DFT results

Within r2SCAN, CdPd2Ti in Fm-3m is found to have a volume of 16.1 Å³/atom.

gamma-CuTi-type AgZr (under uniaxial strain of +3.6% in the [110] direction) was studied in LDA, where its volume equals 19.2 Å³/atom. Measurements on unstrained AgZr (P4/nmm) find a volume of 19.85 Å³/atom (diffraction).

Within r²SCAN+rVV10, BeZn2F6 in P-31m is found to have a volume of 9.6 Å³/atom.

CrLi4F7 in F-43m was studied in r²SCAN+U, where its volume equals 11.6 Å³/atom.

Within PET-MAD-S 1.6 (machine-learned potential), nickeline (nickel arsenide) in P63/mmc (15 GPa) is found to have a volume of 12.8 Å³/atom. In experiments on NiAs (P63/mmc) at ambient pressure, the volume is 14.07 Å³/atom (diffraction).

CaGe2As2 in R-3m was studied in r2SCAN, where its volume equals 22.5 Å³/atom.

Within WC, Pt2Li in Fd-3m is found to have a volume of 16.6 Å³/atom. In experiments on Pt2Li (Fd-3m), the volume is 18.29 Å³/atom (diffraction).

Within PBEsol, B2 NiAl in Pm-3m is found to have a volume of 11.7 Å³/atom. In the lab, NiAl (Pm-3m) shows a volume of 11.96 Å³/atom (diffraction).

Within HSE06+D3, C3N3Cl3 in C2/c is found to have a volume of 17.4 Å³/atom. In the lab, C3N3Cl3 (Pmmn) shows a volume of 21.63 Å³/atom (diffraction).

Mn3FeGaSe6 in P63 was studied in r2SCAN, where its volume equals 25.4 Å³/atom.

Al3BS6 in P1 was studied in HSE06, where its volume equals 19.4 Å³/atom.

Within PBE, L10 IrNb is found to have a volume of 16.1 Å³/atom. In experiments on it, the volume is 15.66 Å³/atom (diffraction).

Ni2Th4La in Cmmm (spin-restricted) was studied in r2SCAN, where its volume equals 26.8 Å³/atom.

Li4I3Br in I-42m was studied in r²SCAN+rVV10, where its volume equals 30.3 Å³/atom.

fcc platinum (under uniaxial strain of +4.5% in the [110] direction) was studied in MEAM (force field), where its volume equals 15.2 Å³/atom. When unstrained Pt (Fm-3m) is measured, the volume is 15.09 Å³/atom (diffraction).

Within PBEsol, GeHf5N8 in R-3m is found to have a volume of 12.5 Å³/atom.

hexagonal SrNiO3 in P63/mmc was studied in r²SCAN+U, where its volume equals 11.9 Å³/atom.

Within r2SCAN, LaMoN3 in Pna21 is found to have a volume of 13.1 Å³/atom.

zinc-blende ZnS in F-43m was studied in r2SCAN, where its volume equals 19.6 Å³/atom. When it is measured, the volume is 20.51 Å³/atom (diffraction).

Within PBE, Ta5GeB2 in I4/mcm is found to have a volume of 14.4 Å³/atom.

Within r²SCAN+rVV10, CaYAlO4 in I4mm is found to have a volume of 11.1 Å³/atom.

Within r2SCAN, ZnCdS2 in I-42d is found to have a volume of 22.3 Å³/atom.

GdNa3Cl6 in P21/c was studied in r²SCAN+rVV10, where its volume equals 24.6 Å³/atom.

FeMg3S4 in Pm-3m was studied in r2SCAN, where its volume equals 17.1 Å³/atom.